Simulation summary

K2LiVO4 in Cmc21 / DFT-r2SCAN / volume 15.5 Å³/atom; vs measured: K2LiVO4 (C2/m): volume 15.24 Å³/atom (diffraction)
BaAgP3O9 in P2_12_12_1, no. 19 / DFT-r2SCAN / bulk modulus 40 GPa
Li2SrZrCl8 in P-1 / DFT-HSE06 / calculated least direct gap 4.54 eV / calculated band gap with spin-orbit coupling 4.40 eV
glassy O0.6Ga0.4, Zn-for-Ga substitution (Zn_Ga), site average, EF = 0 at the VBM, chemical potentials from hcp Zn and alpha-Ga / DFT-r2SCAN (remark: the same calculation in HSE06 failed its lab check; a learned potential made the glass) / formation energy (charge 0) 2.77 eV / formation energy (charge -1) 3.24 eV